Formula, Space group, System, Method, Remark, Result, lab value
LiSmSn2, Cmcm, -, r2SCAN, -, field gradient Vzz (Li) 0.05 ×10²¹ V/m²; field gradient's asymmetry (Li) 0.18; quadrupole coupling size (Li) 0.044 MHz; highest NQR line (Li) 0.022 MHz, -
Ca3InBi2N, Immm, -, r²SCAN+rVV10, -, absorption of a small sphere in water (400 to 700 nm) 7.2 μm²/μm³; absorption of a small sphere in water (700 to 1350 nm) 4.2 μm²/μm³, -
mercury beryllium sulfide Hg3BeS4, I-42m, -, HSE06, -, calculated least direct gap 1.38 eV, -
C18H8F16I2N4, P-1, -, r²SCAN with spin–orbit coupling, -, valence spin splitting 0.00 meV; valence spin splitting coefficient α 0.00 eV Å; conduction spin splitting 0.00 meV; conduction spin splitting coefficient α 0.00 eV Å, -
CrB-type vanadium monoboride, Cmcm, uniaxial strain ∥ [010]: -1.5%, mBEEF, -, volume 9 Å³ per atom, unstrained VB (Cmcm): volume = 9.43 Å³/atom (diffraction)
Li2MgNiF6, R3, -, r²SCAN+U, -, energy above hull 13 meV/atom; density 3.52 g/cm³, -
scandium indium oxide Sc6In2O, Fm-3m, -, WC, -, density of states within about 0.4 eV of the Fermi level 1.047 states/eV per atom, -
In substituting for Si at the Si(001)/SiO2 interface (rough model), -, 1.69×10¹⁴ atoms/cm², r2SCAN, energies inside the insulator are largely the cost of charging the slab; an idealized interface; this method failed its lab check, "energy relative to the main interface site (in place of Si, in the interior of Si) 0.42 eV; energy relative to the main interface site (in place of Si, in the sixth atomic layer of Si) 0.39 eV; energy relative to the main interface site (in place of Si, in the third atomic layer of Si) 0.00 eV; energy relative to the main interface site (in place of Si, in the first atomic layer of Si) 0.57 eV; energy relative to the main interface site (in place of Si, in the second atomic layer of Si) 0.18 eV; energy relative to the main interface site (in place of Si, in the interior of SiO2) 6.17 eV", -
Cr2Ca3Si3O12, Ia-3d, -, r²SCAN0, -, volume 11 Å³ per atom, volume = 10.79 Å³/atom (diffraction)
cobalt platinum silicide CoPt3Si8, Pm-3m, -, PBEsol+DMFT, -, largest lasting moment of a d shell in the paramagnet 0.032 μB; largest instantaneous moment of a d shell 1.288 μB; mass enhancement of the quasiparticles 1.018, -
Fe3Ir, P4/mmm, -, r2SCAN, -, formation energy -0.1 eV per atom, -
Sc5Au2Si2, Cmce, -, r2SCAN, -, states at the Fermi level per eV per atom of its element (Sc 3d) 0.87; states at the Fermi level per eV per atom of its element (Au 5d) 0.065; states at the Fermi level per eV per atom of its element (Si 3p) 0.21, -